Formula  Symmetry  System  experimental value  Functional  Remark  Result
CoSb3 (cobalt triantimonide)  Im-3, No. 204  -  shear modulus = 60 GPa (skutterudite, 298 K, 99% dense), Young's modulus = 148 GPa (ultrasound and nanoindentation), Poisson's ratio = 0.23 (skutterudite, 298 K, 99% dense)  r2SCAN+D4  -  shear modulus (isotropic average) 67.4 GPa; isotropic Young's modulus 164 GPa; Poisson coefficient ν in the isotropic approximation 0.214; C11 207 GPa; C12 39.5 GPa; C13 39.5 GPa
CuSrGe3  I4mm, No. 107  -  -  r²SCAN  metallic, and in good metals electrons carry most of the heat  electronic thermal conductivity κe at 300 K estimated using the Wiedemann-Franz law 45 W m-1 K-1; B/G ratio 1.99; longitudinal sound velocity 4.41 km/s; vt 2.42 km/s; mean sound speed 2.70 km/s; Debye temperature TD 296 K; minimal lattice thermal conductivity (k_min) 0.70 W m-1 K-1
LuGeTe3  P-31m  -  -  ωB97X  -  theoretical energy gap 5.07 eV
Er(IO3)3·2H2O  P-1, No. 2  -  -  r2SCAN+rVV10  -  stiffness matrix element C44 26.3 GPa; stiffness matrix element C55 18.3 GPa; stiffness matrix element C66 23.3 GPa; stiffness matrix element C14 3.1 GPa; stiffness matrix element C15 -3.6 GPa; stiffness matrix element C16 -5.6 GPa
GaBiTeO6  P312, No. 149  -  -  r²SCAN  -  electron band mass 0.55 m0
Ga2SeS4  C2/m, No. 12  -  -  rVV10  -  electron band mass 0.29 m0
Pt5Sr2Ge4  Fmmm, No. 69  -  -  r²SCAN  -  formation energy per atom -0.73 eV atom⁻¹
Ta2O9S2  P21/c, No. 14  -  -  r²SCAN  -  E(VB) − E(VB−1) 0.00 eV
amorphous SiO2/predominantly crystalline HfO2 with an oxide layer of 50% calcium and 50% lead  -  -  -  r²SCAN  a learned potential made the glass  Vth shift -0.841 V; thickness gain 2.520 Å; energy per cation relative to the crystalline oxide -0.517 eV
Cr2BaAs2  I4/mmm, No. 139  neutral V_{Ba}, at the Ba-rich extreme  -  r²SCAN  -  formation enthalpy 3.83 eV
RuGdO4  C2/c, No. 15  -  -  r²SCAN  -  largest atom-resolved magnetic moment 6.85 μB; magnetization 0.00 T; energy gain of the FM state over the most stable alternative spin configuration -25 meV per magnetic atom
BaAsF  C2/m  -  -  r2SCAN+rVV10  -  NN As–As separation 2.47 Å; Ba–F nearest-neighbor distance 2.61 Å
Ca3AsCl3  Pm-3m  at 600 K  -  r2SCAN+rVV10  -  100 × F_cubic/F_harmonic at classical thermal displacements 26; percentage contribution of four-phonon processes to the scattering of heat-carrying phonons 36; 100 × κC/(κP + κC) 15
BaPt5Ga2  Immm  -  -  r²SCAN  -  Pt–Ga nearest-neighbor distance 2.44 Å; Ba–Ga nearest-neighbor distance 3.31 Å
K4Nb6O17 (tetrapotassium hexaniobate)  Pna21, No. 33  -  -  GGA-PBEsol  without LO-TO splitting  highest optical phonon frequency at Γ 902 cm-1
LaAg2O4  C2/c  -  -  r²SCAN  -  stiffness matrix element C44 39.1 GPa; stiffness matrix element C55 45.5 GPa; stiffness matrix element C66 44.7 GPa; stiffness matrix element C15 -21.5 GPa; stiffness matrix element C25 -0.7 GPa; stiffness matrix element C35 11.3 GPa
RuMgO4  Pnc2, No. 30  (100)-oriented surface, terminated by Mg over O and, on the other side, terminated by O over O and Ru  -  r²SCAN  -  mean surface energy γ 1.22 J m⁻²; mean surface stress (fxx + fyy)/2 (tension positive) -2.6 N/m
cubic AlP (100)/tetragonal Ga2AsP (001) [zincblende (100)] interface, coincidence cell 4  -  -  -  r2SCAN+rVV10 with HSE06 band edges  not checked against measurements  valence band discontinuity ΔEv (positive if higher in AlP) -1.03 eV; conduction band discontinuity ΔEc (positive if higher in AlP) -0.52 eV
FeCa4O5  C2/m, No. 12  -  -  r2SCAN+U  -  shear modulus μ 77.4 GPa; Young's modulus 192 GPa; Poisson ratio 0.24; D_calc 3.77 g/cm^3; B 122 GPa; Ranganathan–Ostoja-Starzewski anisotropy index 0.06
NaAmS2  R-3m  -  -  r²SCAN  -  average Na Bader charge 0.87 e; average Am Bader charge 1.74 e; average S Bader charge -1.30 e
W2NiIr  Pmm2  -  -  r²SCAN  -  volume 14.1 Å³ per atom
Al2AuPtZr2  P-6m2, No. 187  -  -  r²SCAN  -  occupation n_3p per Al atom 2.5; DOS-weighted average of E − EF over occupied Al 3p states -3.04 eV
CuDyBaTe3  Cmcm, No. 63  -  -  r2SCAN+rVV10  -  effective mass of holes in the a direction 0.26 m0; effective mass of holes in the c direction 0.67 m0; b-axis hole mass mh,b 0.82 m0
A15 Mo3Ge  -  at 4.5 GPa  Mo3Ge (Pm-3n) at ambient pressure: band gap = 0 eV (a metal, no gap)  r²SCAN  -  theoretical energy gap 0.00 eV